First-principles data

Ni7Sb3 (No. 12); r²SCAN; energy above hull (E_hull) 120 meV per atom; cohesive energy 4.05 eV per atom; Fermi-level density of states 0.64 per eV per atom; bare Sommerfeld coefficient 15.0 mJ/(mol K²); crystallographic density Dx 9.61 g/cm³; heat of formation with spin-orbit effects included -0.029 eV per atom
kotulskite (palladium monotelluride); Eliashberg theory (on r²SCAN's linear response, with PBEsol's spin-orbit correction); γ (r2SCAN, with SOC correction if any) 6.13 mJ/(mol K²); superconducting transition temperature from anisotropic Eliashberg theory in r2SCAN, including any correction for spin-orbit coupling 4.3 K; electron-phonon coupling constant 0.81; isotropic Eliashberg Tc (r2SCAN, SOC-corrected where applicable) 4.1 K; spread of the SC gap Δ(k) over the FS (r2SCAN, incl. any SOC correction) 35 %; clean-limit λL (r2SCAN, SOC-corrected where applicable) 50 nm [experiment: Sommerfeld coefficient 6.3 mJ/(mol K²) (below 10 K, from the heat capacity, on a polycrystal), electron–phonon coupling constant 0.7 (polycrystal, by McMillan's formula, McMillan formula from Tc and a Debye temperature of 200 K)]
CaMnSbO6 (No. 163); r²SCAN+U; heat capacity at constant volume (50 K) 24.3 J/(mol K); heat capacity at constant volume (100 K) 66.6 J/(mol K); heat capacity at constant volume (200 K) 134.1 J/(mol K); heat capacity at constant volume (298 K) 171.0 J/(mol K); heat capacity at constant volume (600 K) 207.9 J/(mol K); heat capacity at constant volume (1000 K) 218.7 J/(mol K)
Co5Ir (No. 123), -1.5% (001) biaxial strain, out-of-plane dimension fixed; PBEsol+DMFT; electronic specific-heat coefficient γ 59.988 mJ/(mol K²)
SnGeOF2 (No. 12); r²SCAN+rVV10; heat capacity at constant volume (50 K) 33.0 J/(mol K); heat capacity at constant volume (100 K) 64.5 J/(mol K); heat capacity at constant volume (200 K) 96.0 J/(mol K); heat capacity at constant volume (298 K) 109.0 J/(mol K); heat capacity at constant volume (600 K) 120.0 J/(mol K); heat capacity at constant volume (1000 K) 123.0 J/(mol K)
VCrNiIr (No. 47); r²SCAN; energy above hull (E_hull) 57 meV per atom; cohesive energy 5.25 eV per atom; Fermi-level density of states 0.79 per eV per atom; bare Sommerfeld coefficient 7.40 mJ/(mol K²); crystallographic density Dx 11.65 g/cm³; heat of formation with spin-orbit effects included -0.264 eV per atom
LaRu2B2 (No. 70); r²SCAN; energy above hull (E_hull) 0.0 meV per atom; cohesive energy 6.37 eV per atom; Fermi-level density of states 0.38 per eV per atom; bare Sommerfeld coefficient 4.45 mJ/(mol K²); crystallographic density Dx 7.97 g/cm³
K2U2TiTe6 (No. 12); r²SCAN+rVV10; energy above hull (E_hull) 48 meV per atom; cohesive energy 4.16 eV per atom; Fermi-level density of states 0.32 per eV per atom; bare Sommerfeld coefficient 8.4 mJ/(mol K²); crystallographic density Dx 5.71 g/cm³; heat of formation with spin-orbit effects included -1.078 eV per atom
Cu2SeTe (No. 122); PBEsol+DMFT; electronic specific-heat coefficient γ 6.188 mJ/(mol K²)
Ni4SiAs3 (No. 187); PBEsol+DMFT; electronic specific-heat coefficient γ 8.072 mJ/(mol K²)
Ba5Ru2O9Br2 (No. 194); r²SCAN; heat capacity at constant volume (50 K) 130 J/(mol K); heat capacity at constant volume (100 K) 232 J/(mol K); heat capacity at constant volume (200 K) 335 J/(mol K); heat capacity at constant volume (298 K) 382 J/(mol K); heat capacity at constant volume (600 K) 428 J/(mol K); heat capacity at constant volume (1000 K) 441 J/(mol K)
V2Pt9Au (P4/mmm); r²SCAN; energy above hull (E_hull) 9 meV per atom; cohesive energy 5.69 eV per atom; Fermi-level density of states 0.92 per eV per atom; bare Sommerfeld coefficient 25.9 mJ/(mol K²); crystallographic density Dx 18.81 g/cm³; heat of formation with spin-orbit effects included -0.359 eV per atom